First-principles data

formula  space group  case  functional  remark  result  lab value
Ag2Pd  #62  -  rev-vdW-DF2  -  calculated band gap 0.0 eV  -
MnCuCs2Br6  #129  -  r2SCAN+U+rVV10 shifted to the HSE06 gap  -  refractive index at 589 nm (across c) 1.27; refractive index at 589 nm (along c) 1.61  -
siliceous ferrierite (SiO2)  #71  -  r²SCAN  has imaginary modes; without LO-TO splitting  top optical phonon 1269 cm⁻¹  SiO2 (P42/mnm): highest zone-centre phonon = 966.2 cm⁻¹ (Raman)
Cs2NaEuF6  Fm-3m  -  r²SCAN  -  quadrupole coupling size (Na) 0.098 MHz; highest NQR line (Na) 0.049 MHz; field gradient Vzz (F) 1.25 ×10²¹ V/m²; field gradient's asymmetry (F) 0.12  -
SrV0.5Nb0.5O3  #221  random solid solution  HSE  -  calculated band gap 1.3 eV  -
Ag7Hf6F31  R-3  -  r²SCAN  -  hole mass (in the ab plane) 42 m_e  -
Nb5C2  C2/c  -  r²SCAN  -  bulk modulus 221 GPa  -
LiAlCl4  P21/c  holes  r2SCAN+SOC  The holes are so heavy that they may hop rather than move in bands, which the calculation assumes  highest power factor over relaxation time (300 K) 6.0 ×10¹⁰ W/(m K² s)  -
AcPb3  Pm-3m  -  r²SCAN  -  density 10.94 g/cm³; energy above competing phases -34 meV/atom; cohesive energy 3.51 eV/atom; states at Fermi level 0.64 per eV per atom  -
CH3KO4S  #14  -  r2SCAN+rVV10 shifted to the HSE06 gap  -  refractive index at long wavelengths 1.54; electronic permittivity 2.38; refractive index at 589 nm 1.55; birefringence at long wavelengths 0.023; birefringence at 589 nm 0.023; Abbe number 85  -
Zn2Li3SbO6  #12  antimony vacancy (V_{Sb}), growth conditions giving the lowest defect formation energy  r2SCAN with HSE06 band edges  -  formation energy with Fermi level in mid gap 5.31 eV  -
Al3In8Ba3  #12  -  r²SCAN  -  nearest neighbours (In–Al) 2.81 Å; nearest neighbours (In–In) 3.00 Å; nearest neighbours (Ba–In) 3.48 Å  -
Ru3Co  #12  -  HSE  -  lowest optical phonon at the zone centre (negative if imaginary) 115.3 cm⁻¹  -
Ca4HoO10B3  #8  -  r2SCAN shifted to the HSE06 gap  -  refractive index at long wavelengths 1.71; electronic permittivity 2.92; refractive index at 589 nm 1.73; birefringence at long wavelengths 0.030; birefringence at 589 nm 0.031; Abbe number 60  -
BaS(100) on top of Na2S(110)  -  -  r2SCAN+rVV10 with HSE06 band edges  -  valence offset (film less substrate) 0.188 eV; conduction offset (film less substrate) -0.333 eV  -
PdLi2O2  #71  free holes  r2SCAN+SOC  -  Seebeck coefficient at 300 K (doping 1e+18 per cm³) 737 μV/K; Seebeck coefficient at 300 K (doping 1e+19 per cm³) 539 μV/K; Seebeck coefficient at 300 K (doping 1e+20 per cm³) 342 μV/K; Seebeck coefficient at 300 K (doping 1e+21 per cm³) 158 μV/K  -
corundum Al2O3  -  diffusion of interstitial platinum, +2 charge state, unpaired electrons: 2  RPA+ on HSE06's orbitals  If the spin changes on the way, to 0 unpaired electrons, the barrier in r2SCAN could be as low as 1.50 eV; If the spin changes on the way, to 0 unpaired electrons, the barrier in HSE06 could be as low as 1.47 eV; this method missed its lab check  migration barrier (in all three dimensions) 2.86 eV  -
MgBaGeS4  #43  -  r2SCAN+rVV10  -  bulk over shear modulus 2.08; longitudinal sound speed 4.35 km/s; transverse sound speed 2.35 km/s; mean sound speed 2.63 km/s; Debye temperature 264 K; minimum lattice thermal conductivity 0.58 W/(m K)  -
YbPo  #225  -  r²SCAN  -  calculated band gap 0.0 eV  -
Au2Pd7Ba3  #166  -  r²SCAN  -  reflectance (450 nm) 50 %; reflectance (550 nm) 51 %; reflectance (633 nm) 55 %; reflectance (650 nm) 55 %  -
MnZnO3  #12  -  r2SCAN+U shifted to the HSE06 gap  -  refractive index at 589 nm (at 27° from c) 2.49; refractive index at 589 nm (along b) 2.55; refractive index at 589 nm (at 12° from a) 2.61  -
Al4CuPt  #123  -  r²SCAN  -  nearest neighbours (Cu–Al) 2.50 Å; nearest neighbours (Pt–Al) 2.54 Å  -
LaCuGa2Al  I-4m2  -  PET-OMat-S (machine-learned potential)  -  shear modulus (Hill average) 47.77 GPa; Young's modulus (Hill average) 119.3 GPa; elastic constant C11 139.7 GPa; elastic constant C12 38.72 GPa; elastic constant C13 55.79 GPa; elastic constant C33 131.2 GPa  -
Fm-3m CeO2(111) on P-3m1 La2O3(0001)  -  -  r2SCAN+rVV10  -  work of separation 2.13 J/m²; shortest distance across 2.36 Å; interface dipole 0.956 eV  -
IrZn2Si  P63/mmc  -  r²SCAN  -  states at the Fermi level 0.16 per eV per atom  -
MoNbS3  #11  -  r²SCAN  -  colour CIELAB (L*) 67; colour CIELAB (a*) 2; colour CIELAB (b*) -2; colour CIELAB (C*) 3  -
monolayer CH stacked on monolayer HfS3  -  -  HSE06 with r2SCAN's spin-orbit shift  unreliable, as it has next to no gap  calculated lower sheet's gap 1.94 eV; calculated upper sheet's gap 4.32 eV  -
(Al0.66Lu0.2La0.14)2O3 glass  -  -  r2SCAN+rVV10  a learned potential made the glass  density 5.017 g/cm³; Young's modulus 110 GPa; mean coordination of the cations 5.04; mean bond length 2.045 Å; formation energy -3.42 eV/atom  -
GaInZrHf  #99  -  HISS  -  calculated band gap 0.0 eV  -
zircon-type HfSiO4  -  diffusion of interstitial sodium, +1 charge state  CCSD(T) embedded in RPA+  this method missed its lab check  migration barrier (along [0 0 1]) 0.17 eV  -
CrZn3N4  #31  -  r²SCAN  -  mean Bader charge (Zn) 1.17 e; mean Bader charge (Cr) 1.86 e; mean Bader charge (N) -1.35 e  -
YBe2B4O8(BO3)  Pna21  -  r²SCAN  -  electron mass (along b) 1.0 m_e; electron mass (along c) 1.1 m_e; electron mass (along a) 2.4 m_e  -